Computed values

## RaPa(PO4)2 [C2/c]
r2SCAN results
mean atomic volume: 13.8 Å3/atom

## RbBaAs [F-43m]
r2SCAN results
mean atomic volume: 42.0 Å3/atom

## Rb2TiClBr5 [I4mm]
vdW-DF results
mean atomic volume: 34.6 Å3/atom

## TlSeO4 [R-3]
r2SCAN results
mean atomic volume: 16.0 Å3/atom

## Cd2La3In [P4/mmm]
SevenNet-0 (machine-learned potential) results
mean atomic volume: 30.8 Å3/atom

## In4GaP2Sb3 [R3m], -2% biaxial strain in the (0001) plane
r2SCAN results
mean atomic volume: 29.2 Å3/atom

## K2NaAgAl4S8 [P-1]
r²SCAN+rVV10 results
mean atomic volume: 22.2 Å3/atom

## Sc3Zn8Al [R3m]
r2SCAN results
mean atomic volume: 16.2 Å3/atom

## MnTeO4 [P21/c]
r²SCAN+U results
mean atomic volume: 11.9 Å3/atom

## PrP2 [P21/c]
r2SCAN results
mean atomic volume: 22.2 Å3/atom

## Fe7Ni3 [C2/m]
r2SCAN results
mean atomic volume: 11.5 Å3/atom

## Ca2YAu6 [C2/m]
r2SCAN results
mean atomic volume: 21.2 Å3/atom

## GaAlNAs [P2221], -2% biaxial strain in the (010) plane
r2SCAN results
mean atomic volume: 15.8 Å3/atom

## ZnV2Cl6 [C2/m]
r²SCAN+U+rVV10 results
mean atomic volume: 21.4 Å3/atom

## Rb3Ca2RhO6 [C2/m]
r2SCAN results
mean atomic volume: 15.7 Å3/atom

## HgP2 [P63/mmc]
HISS+SOC results
remark: doubtful: it relaxed to a cell whose proportions differ from the given one's by over 8%
mean atomic volume: 23.4 Å3/atom

## antiperovskite Ni3ZnC
r2SCAN results
mean atomic volume: 10.4 Å3/atom

## PbBeSi2O6 [C2/c]
r2SCAN results
mean atomic volume: 12.5 Å3/atom

## ordered Hg0.4Zn0.6S [R3m], -1% uniaxial strain along [11-20]
HSE06 results
mean atomic volume: 22.2 Å3/atom

## CaSnO2S [P4mm]
r2SCAN results
mean atomic volume: 17.1 Å3/atom

## Fe2ZnC [R-3m]
r2SCAN results
mean atomic volume: 10.5 Å3/atom

## YFe2B2 [I4/mmm]
r2SCAN results
mean atomic volume: 11.9 Å3/atom

## Mo6Ni16Ge7 [Fm-3m]
r2SCAN results
mean atomic volume: 12.3 Å3/atom

## ScPtZn3 [P21/m]
r2SCAN results
mean atomic volume: 15.9 Å3/atom

## VTaNbN3 [P3m1]
PBEsol results
mean atomic volume: 9.9 Å3/atom

## NaYSn2O6 [P4/mmm]
r²SCAN+rVV10 results
mean atomic volume: 12.7 Å3/atom

## Sc4GeTe3 [Pm-3m], +2% biaxial strain in the (001) plane
MS-B86bl results
mean atomic volume: 25.3 Å3/atom

## Ca2Pb [Pnma]
HSE06 results
mean atomic volume: 33.1 Å3/atom

## AlB [R-3m]
r2SCAN results
mean atomic volume: 12.9 Å3/atom

## YPb2 [Cmcm]
r2SCAN results
mean atomic volume: 28.5 Å3/atom
measured: volume = 27.77 Å³/atom (diffraction)

## In2AlAs3 [Imm2]
AM05 results
mean atomic volume: 26.7 Å3/atom

## K6TeO6 [R-3]
r2SCAN results
mean atomic volume: 17.8 Å3/atom